Calculated properties

We ran HSE06 hybrid DFT on interstitial Co in amorphous Zr2Al2O7 (mean over sites) (remark: this method failed its lab check; a learned potential made the glass) and found that its U_eff (q = +2) is 2.30 eV and its U_eff (q = +1) is 1.00 eV. When WCu7 [Fm-3m, No. 225] (in the unit cell of WRh7) is calculated with r2SCAN meta-GGA (remark: doubtful), the total magnetic moment per atom is 0.34 Bohr magnetons per atom. We ran HSE06 hybrid DFT on V2CuRuNi2Ga2 [C222] and found that its lowest zone-center optical phonon frequency (negative if imaginary) is 84.76 cm⁻¹. When Co6BP [C2, No. 5] is calculated with r2SCAN meta-GGA, the ρλ along the worst axis is 31.6 ×10⁻¹⁶ Ω m² and the current spin polarization is 81 %. When La2TiAu3Ge4 [P-4m2, No. 115] is calculated with r²SCAN + SOC, the magnetic polarization J (spin only) is 0.06 T. We ran HSE06 hybrid DFT on the (110) face of AgVP2S6 [P2/c, No. 13] (outermost layer a half layer of S, subsurface S, Ag, P, a half layer of S and S, from the bulk band edges) and found that its VBM depth below vacuum is 6.44 eV. When AgAu4Sn [C2/m, No. 12] is calculated with r2SCAN meta-GGA, the ρλ along the worst axis is 15.3 ×10⁻¹⁶ Ω m². When Ru2AgCu5 [P3m1, No. 156] (+3% uniaxial deformation along [0001]) is calculated with LAK, the mean density of states in a window of roughly ±0.2 eV centred on EF is 0.722 states/eV per atom, the ΔE vs. the undeformed cell is 6.030 meV/atom and the σ_uniaxial (tensile > 0) is 5.208 GPa. When K4AgCl6 [P4/mnc, No. 128] is calculated with r²SCAN+rVV10 shifted to the HSE06 gap, the refractive index perpendicular to the c axis at 589 nm is 2.17 and the refractive index at 589 nm for light polarized along c is 2.20. We ran r2SCAN meta-GGA on Th8Zn5Ga3Si10 [P3m1, No. 156] and found that its ρ is 8.15 g/cm³, its energy relative to competing phases is 35 meV/atom, its cohesive energy Ec is 4.83 eV atom⁻¹ and its DOS at the Fermi level is 0.47 per eV per atom. When Lu2Se3 [Fddd] (at 300 K) is calculated with r²SCAN+rVV10, the cubic anharmonicity of the forces at classical thermal amplitudes as a percentage of the harmonic term is 17, the percent of heat-carrying phonon scattering due to four-phonon processes is 4 and the 100 × κC/(κP + κC) is 5. When PbIn2PaCl8 [P2/m] is calculated with r²SCAN+rVV10, the electron effective mass along [001] is 23 mₑ and the electron effective mass perpendicular to the bc plane is 36 mₑ. When Au2AgZn [C2/m, No. 12] is calculated with DFT (PBEsol), the isotropic Poisson ratio (VRH) is 0.402, the longitudinal sound velocity vl (polycrystalline) is 3.526 km s⁻¹, the S-wave velocity of the polycrystalline material is 1.425 km s⁻¹ and the θD^el is 190.0 K. When Ag3SbBr2F6 [C2/m, No. 12] is calculated with r2SCAN meta-GGA, the EFG Vzz (Sb) is 2.12 ×10²¹ V/m², the asymmetry parameter of the electric field gradient at Sb is 0.40, the Sb quadrupolar coupling magnitude is 27.8 MHz, the highest Sb NQR frequency is 8.10 MHz, the EFG Vzz (Br) is 15.5 ×10²¹ V/m² and the asymmetry parameter of the electric field gradient at Br is 0.68. We ran r²SCAN with HSE06 band edges on a Zn-on-La antisite in LaZn3As3 [Pnma, No. 62] (in the growth limit that most favours this defect) and found that its formation energy for EF in the middle of the band gap is 0.66 eV. We ran HISS on a film, in (100) orientation, of MgRuGa (~10 Å thick, indexed on the ordered crystal's axes, outermost Ga replaced by In) and found that its work function Φ is 4.18 eV. When a self-trapped electron in Cu6SnWSe8 [F-43m] is calculated with r2SCAN meta-GGA (remark: no self-trapped carrier was found), the polaron self-trapping energy is 0.00 eV. When HfZrAuC [R3m, No. 160] is calculated with r2SCAN meta-GGA, the EFG Vzz (Hf) is 5.71 ×10²¹ V/m², the asymmetry parameter of the electric field gradient at Hf is 0.00, the Hf quadrupolar coupling magnitude is 465 MHz, the highest Hf NQR frequency is 99.7 MHz and the asymmetry parameter of the electric field gradient at Zr is 0.00. When Ca6IrAu [P-31c, No. 163] is calculated with r2SCAN meta-GGA, the calculated Eg^SOC is 0.00 eV. When Li3As11 [Cm, No. 8] is calculated with r2SCAN meta-GGA, the valence-band hole effective mass at an angle of 11° to the reciprocal axis c* is 0.46 mₑ, the hole eff. mass (11° from a) is 0.72 mₑ and the effective hole mass parallel to b is 0.98 mₑ. When YAuAl4Si2 [R-3m] is calculated with r2SCAN meta-GGA, the B0 is 95 GPa. When PaPtBe [P6_3/mmc, No. 194] is calculated with r2SCAN meta-GGA, the interband contribution to ε2 at 0.5 eV is 26, the interband contribution to ε2 at 0.75 eV is 29, the interband contribution to ε2 at 1 eV is 30, the interband contribution to ε2 at 1.25 eV is 33, the interband contribution to ε2 at 1.5 eV is 35 and the interband contribution to ε2 at 2 eV is 21. We ran r²SCAN with HSE06 band edges on a Cl-on-O substitution in hafnium titanate [P-1, No. 2] (2i site at (0.22, 0.08, 0.88)) (remark: further charges may be stable) and found that its unpaired-spin count for q = +1 is 0.00 and its unpaired-spin count for q = 0 is 1. We ran DFT (PBEsol) on AlN [F-43m] (-2% uniaxial strain along [110]) and found that its V/N is 10.4 Å³/atom. Experiment gives unstrained AlN (P63mc) a volume of 10.43 Å³/atom (diffraction). When MnCoZn4 [P4/mmm] (-3% uniaxial strain along [100], other dimensions held) is calculated with PBEsol+DMFT, the maximum long-time d-shell magnetic moment in the paramagnetic phase is 2.654 Bohr magnetons and the largest equal-time local magnetic moment of any d shell is 3.005 Bohr magnetons. When the (010) face of Fe2Co3NiGaSi [Pmn2_1, No. 31] is calculated with RPBE, the RPBE adsorption energy of H is -0.55 eV, the OH adsorption energy using the revised PBE functional of Hammer, Hansen and Nørskov is -0.08 eV and the difference in adsorption energy (H minus OH) calculated with the RPBE functional is -0.47 eV. When PbNiPuO6 [P-31c, No. 163] is calculated with r²SCAN+U, the E above hull is 143 meV/atom and the ρ is 8.87 g/cm³. When Sc2TiIn3 [Cmmm, No. 65] is calculated with r2SCAN meta-GGA, the Ti atomic magnetic moment μ(Ti) is 1.21 Bohr magnetons. When Rb2Li4Ac2Bi3Sb [Cm, No. 8] is calculated with SevenNet-l3i5 (machine-learned potential), the V/N is 34.8 Å³/atom. When Au6Zn6Ga [P6/mmm, No. 191] is calculated with r2SCAN meta-GGA, the R at λ = 450 nm is 74 %, the R at λ = 550 nm is 75 %, the R at λ = 633 nm is 77 % and the R at λ = 650 nm is 78 %. When the Fd-3m Si(100)/Pnnm RuP2(101) interface is calculated with r²SCAN+rVV10, the work of separation (WoS) is 2.66 J/m^2, the minimum atom–atom distance between film and substrate is 2.19 angstrom and the interface dipole Δ is -0.105 eV. We ran r2SCAN meta-GGA on Y5Au [C2/m, No. 12] and found that its mean atoms-in-molecules (AIM) basin volume for Y is 27.5 Å³ and its mean atoms-in-molecules (AIM) basin volume for Au is 37.4 Å³.